Compound; Symmetry; Case; Functional; V/N [Å3/atom]; lab value
Ga2Al2N3P; P3m1; +0.8% uniaxial strain along [1-100]; PET-OMat-S (machine-learned potential); 13.1; -
ordered InP0.2As0.6Sb0.2; Imm2; -; HSE12s+SOC; 29.0; -
half-Heusler ScAuSn; F-43m; -; r2SCAN; 22.5; volume 22.04 Å³/atom (diffraction)
MnCr2O4; Pnma; -; r2SCAN+U; 9.7; MnCr2O4 (Fd-3m): volume 10.72 Å³/atom (diffraction)
ZnGa2GeN4; I-42m; -; r2SCAN; 11.4; -
ZnAlBO4; I-4; biaxially strained by +0.8% in the (001) plane; vdW-DF-cx; 10.3; -
Ga2AlP2As; I-4m2; at 1 GPa; PBEsol; 20.8; -
delafossite LuAgO2; -; -; HSE06; 15.8; -
ZnMoO4; P2/c; -; MACE-MPA-0 (machine-learned potential); 11.5; ZnMoO4 (P-1): volume 14.27 Å³/atom (diffraction)
Cs2NaInI4; P2/m; +2% biaxial strain in the (001) plane; PBEsol; 45.9; -
GeCu2O4; C2/c; -; MACE-MPA-0+D3(BJ) (machine-learned potential); 11.1; -
CuIn0.625B0.375Se2; I-42d; configurationally random alloy; r2SCAN; 21.5; -
LaRu2Al2B; P4/mmm; -; r2SCAN; 16.8; volume 16.73 Å³/atom (295 K, diffraction)
ScHf2Ag; Pmma; -; r2SCAN; 21.2; -
La2Rh2Ge3; Cmcm; -; r2SCAN; 20.6; -
Cd2HgSe2Te; Cm; -; vdW-DF-C09; 30.0; -